{"formula": "Ni2B", "sg": "I4/mcm, No. 140", "measured": "formation enthalpy = -63.8 kJ/mol (tetragonal, 298 K)", "xc": "HSE06", "formation energy from the elements [eV/atom]": -0.21}
{"formula": "Al4PtRhSr2", "sg": "Amm2, No. 38", "xc": "r2SCAN", "ρλ figure of merit along the worst transport axis [×10⁻¹⁶ Ω m²]": 26.4}
{"formula": "PtSc6Se5", "sg": "C2/m", "xc": "r2SCAN", "electronic density of states at the Fermi level N(EF) [per eV per atom]": 0.25}
{"formula": "InAgBr4", "sg": "P-42c, No. 112", "xc": "r2SCAN+rVV10", "electron effective mass [m_e]": 0.42}
{"formula": "RbCN", "sg": "Pmmn, No. 59", "case": "cell parameters taken from KCN", "xc": "M06-HF", "calculated direct gap Eg,dir [eV]": 13.13}
{"formula": "SnZnHf4C2", "sg": "P-6m2, No. 187", "xc": "r2SCAN", "reflection dip wavelength λ_dip [nm]": 400, "reflectivity at the bottom of the spectral dip [%]": 38}
{"formula": "V3B4", "sg": "Immm, No. 71", "xc": "r2SCAN", "root mean square Fermi velocity [10⁵ m/s]": 4.48, "plasma frequency along the a axis [eV]": 5.21, "plasma frequency for light polarized along b [eV]": 4.60, "c-axis plasma energy ħω_p [eV]": 4.71}
{"formula": "CuIr5Y6", "sg": "Immm, No. 71", "xc": "r2SCAN", "optical reflectivity R at 450 nm [%]": 35, "optical reflectivity R at 550 nm [%]": 49, "optical reflectivity R at 633 nm [%]": 60, "optical reflectivity R at 650 nm [%]": 61}
{"formula": "MnCu3Se2S2", "sg": "C2, No. 5", "xc": "HSE06", "calculated energy gap for one spin direction [eV]": 3.28}
{"formula": "WMo2Al", "sg": "Ama2", "case": "(010) surface, ending in half a plane of Al over WMo", "xc": "r2SCAN", "vacuum work function [eV]": 4.50}
{"formula": "Nb2BaLiO6F", "sg": "I-4m2, No. 119", "xc": "r2SCAN", "E_above_hull [meV per atom]": 46, "cohesive energy per atom [eV/atom]": 6.21, "mass per unit volume [g/cm3]": 4.78}
{"formula": "B20 MnSi", "sg": "P213, No. 198", "measured": "volume = 11.84 Å³/atom (diffraction)", "xc": "PBE+D3", "mean atomic volume [Å^3/atom]": 11.2}
{"formula": "C10H6Tl2F4N4", "sg": "C2/m, No. 12", "case": "at a pressure of 2 GPa", "xc": "GLLB-SC", "remark": "doubtful", "harmonic average of the effective mass of holes over crystal directions [m_e]": 2.654}
{"formula": "AlGa3Sb4", "sg": "P-43m, No. 215", "xc": "r2SCAN+rVV10 and r2SCAN", "strongest infrared line wavenumber [1/cm]": 220, "intensity of the strongest IR band [km/mol]": 566, "infrared intensity sum [km/mol]": 968, "frequency of the highest polar LO mode [1/cm]": 324}
{"formula": "Zr6O", "sg": "P-31m, No. 162", "case": "(0001) surface plane, terminated by 3 Zr over 3 Zr", "xc": "r2SCAN", "vacuum work function [eV]": 4.21}
{"formula": "ZnSe", "sg": "F-43m, No. 216", "case": "interstitial W (W_i) diffusion, zinc-blende, q=+3, unpaired electrons: 3", "xc": "r2SCAN", "3D migration barrier [eV]": 1.39}
{"formula": "Fe2Cu3CaSb2O12", "sg": "Pn-3, No. 201", "xc": "r2SCAN+U", "Cu–O nearest-neighbor distance [angstrom]": 1.96, "Sb–O nearest-neighbor distance [angstrom]": 1.99, "Fe–O nearest-neighbor distance [angstrom]": 2.02, "Ca–O nearest-neighbor distance [angstrom]": 2.64}
{"formula": "PbCdSr2Te4", "sg": "P2/m, No. 10", "xc": "PBEsol", "mean atomic volume [Å^3/atom]": 33.3}
{"formula": "Mg5Y4", "sg": "I4/mmm, No. 139", "xc": "r2SCAN", "ρλ figure of merit along the worst transport axis [×10⁻¹⁶ Ω m²]": 35.4, "current spin polarization [%]": 2}
{"formula": "Fm-3m Co(110) on Fm-3m Rb2TeCl6(110), fit 4", "xc": "r2SCAN+rVV10 with HSE06 band edges", "remark": "this method failed a lab check: a barrier's change between two metals on one substrate", "electron injection barrier [eV]": 1.57, "hole injection barrier [eV]": 1.51}
{"formula": "AlZnNaS3", "sg": "Cc, No. 9", "xc": "r2SCAN", "calculated VBM–CBM gap [eV]": 3.80}
{"formula": "MoGaF6", "sg": "Fm-3m", "xc": "PBEsol+DMFT", "largest paramagnetic-state d-shell local moment at long times [μB]": 2.884, "largest instantaneous d-shell magnetic moment [μB]": 2.964}
{"formula": "Sn2Cu2Y", "sg": "P4/nmm, No. 129", "case": "(001) surface plane, terminated by Cu over 2 Sn", "xc": "r2SCAN", "vacuum work function [eV]": 3.86}
{"formula": "VAlGaF6", "sg": "P312, No. 149", "xc": "r2SCAN + spin-orbit coupling", "μ_orb of V (spins ∥ c) [μB]": -0.028, "orbital magnetic moment of vanadium with spins along [1 −1 0] [μB]": -0.026}